Table 5. First ionization energy of some elements
Element	IE (eV)
cobalt	7.88
nickel	7.64
copper	7.73
zinc	9.39
gallium	6.00
germanium	7.90
arsenic	9.79
selenium	9.75
bromine	11.81
krypton	14.00